Simulation summary

r2SCAN gives AcPaMoO6 (space group Pc) a volume per atom of 13.3 Å³ per atom.
r2SCAN shifted to the HSE06 gap gives CsLaO3Pd (space group C2/m, no. 12) a n (E ∥ c, λ = 589 nm) of 2.06, an index of refraction for 589 nm light polarized perpendicular to the bc-plane of 2.32 and a b-axis refractive index at 589 nm of 2.41.
PBEsol gives Heusler Co2FeIn (space group Fm-3m, no. 225) a lowest optical phonon frequency at Γ (imaginary shown as negative) of 181.1 cm-1.
r2SCAN predicts that CaMgTi2O6 (space group R3) has a bulk elastic modulus of 159 GPa.
r2SCAN+rVV10 with HSE06 band edges predicts that the 2D heterostructure Sb2Te3/GaS has a conduction-band edge of Sb2Te3 above that of GaS of -0.951 eV.
r2SCAN+rVV10 predicts that amorphous As33Se28S39 (remark: a learned potential made the glass) has a density of 3.519 g/cm3, a modulus of elasticity in tension of 13.095 GPa, an average coordination number of 2.333, an average bond distance of 2.318 Å and a formation energy per atom (E_form) of -0.029 eV/atom.
r2SCAN gives Ca2Ga5Ir3 (space group Ibam, no. 72) a V_zz(Ca) of 2.19 ×10²¹ V/m², an EFG asymmetry (Ca) of 0.45, an absolute value of eQV_zz/h at the calcium nucleus of 2.16 MHz and a highest Ca NQR frequency of 0.453 MHz.
r2SCAN predicts that potassium tungstate (space group C2/m, no. 12) has a volume per atom of 18.4 Å³ per atom. As measured, K2WO4 (C2/m) has a volume of 18.36 Å³/atom (diffraction).
SCAN gives RbPbBr3 (space group Pnma) an electron effective mass of 0.62 m_0.
r2SCAN gives As6HfSc5 (space group C2/m, no. 12) a Hf–As nearest-neighbor distance of 2.71 Å and a Sc–As nearest-neighbor distance of 2.73 Å.
HSE06 + spin-orbit coupling gives AuN2Te (space group P-1, no. 2) an intrinsic thermopower at 600 K with a scattering rate proportional to the density of states of 484 μV K⁻¹ and an intrinsic thermopower at 900 K with a scattering rate proportional to the density of states of 324 μV K⁻¹.
r2SCAN+rVV10 gives BrCeCl3 (space group C2/m, no. 12) an electron DOS effective mass of 35 m_0, an effective density of states in the conduction band at 300 K of 5.1e+21 cm⁻³, a ΔE to next CB of 0.00 eV, a hole effective mass m_p* of 1.3 m_0, a hole DOS effective mass of 1.4 m_0 and a N_V (300 K) of 4.1e+19 cm⁻³.
r2SCAN predicts that Y2NbFeSi2 (space group P-4m2) has an Y atomic magnetic moment μ(Y) of -0.06 μB, a Nb atomic magnetic moment μ(Nb) of -0.18 μB and a Fe atomic magnetic moment μ(Fe) of 2.75 μB.
PBEsol predicts that Cs2Na2ZrSe4 (space group C222) has a volume per atom of 36.4 Å³ per atom.
r2SCAN + spin-orbit coupling predicts that Ca8Sb6Sr (space group R-3, no. 148) has a valence-band spin-splitting energy of 0.00 meV, a k-linear spin-splitting coefficient of the valence band of 0.00 eV Å, a CB spin splitting of 0.00 meV and a CB spin-splitting coefficient α of 0.00 eV Å.
r2SCAN gives ZnMnScS4 (space group Imma) a root-mean-square displacement of Zn along one axis at 298 K of 0.104 Å, a root-mean-square displacement of Mn along one axis at 298 K of 0.095 Å, a root-mean-square displacement of Sc along one axis at 298 K of 0.100 Å and a root-mean-square displacement of S along one axis at 298 K of 0.098 Å.
r2SCAN+U+rVV10 gives Br6CsLaNi (space group P312, no. 149) a Ni atomic magnetic moment μ(Ni) of 1.66 μB and a Br atomic magnetic moment μ(Br) of 0.04 μB.
r2SCAN with HSE06 band edges predicts that the ScB2–AlGaAs2(001) interface (remark: this method failed its lab check) has a φ_Bn of 0.68 eV and a φ_Bp of 1.06 eV.
r2SCAN gives C4Ta5Ti (space group C2/m, no. 12) a V_zz(Ti) of 0.34 ×10²¹ V/m², an EFG asymmetry (Ti) of 1, an absolute value of eQV_zz/h at the titanium nucleus of 2.03 MHz and a highest Ti NQR frequency of 0.388 MHz.
r2SCAN gives Li4YSbO6 (space group C2) an electron DOS effective mass of 0.54 m_0, an effective density of states in the conduction band at 300 K of 1e+19 cm⁻³, a ΔE to next CB of 2.90 eV, a hole effective mass m_p* of 4.1 m_0, a hole DOS effective mass of 7.8 m_0 and a N_V (300 K) of 5.5e+20 cm⁻³.
vdW-DF3-opt2 predicts that InLaS2 (space group R-3m, no. 166) (remark: doubtful: the gap is so narrow that the bands may be crossed or inverted) has a calculated lowest direct bandgap of 0.134 eV.
r2SCAN gives B2Nb2Ru5Si (space group P4/mbm, no. 127) a position of the reflectivity dip of 420 nm and a reflectance R(λ_dip) of 51 %.
r2SCAN gives Er5In4Pd2 (space group Pbam, no. 55) a volume per atom of 23.5 Å³ per atom.
WC gives YNi4Cd (space group F-43m) a near-Fermi-level density of states (DOS, window half-width ≈ 0.2 eV) of 0.760 states/eV per atom.
r2SCAN+SOC gives Ag2Br4KRb5 (space group C2/m, no. 12) a formation energy per atom of -1.30 eV/atom.
r2SCAN gives AlAs2Ga3Sb2 (space group Amm2, no. 38) a formation energy per atom of -0.33 eV/atom.
HSE06 gives SSeTa (space group R3m, no. 160) a calculated electronic band gap of 0.00 eV. In the lab, SSeTa (phase not stated) shows a band gap of 0 eV (a metal, no gap).
r2SCAN predicts that AgC3Ti4 (space group P6_3/mmc, no. 194) has a shear modulus μ of 87.5 GPa, a modulus of elasticity in tension of 224 GPa, a Poisson's ratio σ of 0.28, a density of 5.71 g/cm3, an incompressibility K of 166 GPa and a universal anisotropy of 1.3.
PBEsol+DMFT gives Rh2Cu3 (space group I4/mmm) (at 4 GPa) a largest paramagnetic-state d-shell local moment at long times of 0.255 μB, a max. instantaneous d moment of 1.224 μB and a quasiparticle mass renormalization of 1.294.
r2SCAN with HSE06 band edges predicts that a Be vacancy defect (VBe) in BeCu2Se4Si (space group I-42m, no. 121) (optimal growth conditions for forming the defect) (remark: further charges may be stable) has a defect formation energy at mid-gap of -0.04 eV.
PET-OMAD-S (machine-learned potential) predicts that CdS6Se2Zn7 (space group P3m1, no. 156) has a C44 of 25.04 GPa, a VRH Poisson's ratio of 0.315, a polycrystalline longitudinal elastic wave velocity v_l of 4.864 km s⁻¹, a S-wave velocity of the polycrystalline material of 2.528 km s⁻¹ and a θ_D from the mean sound velocity of 307.1 K.
perturbation theory (r2SCAN) gives Zn2Sn2As3P (space group C2) a clamped-ion permittivity ε_∞ used for AMSET transport calculations of 12.6.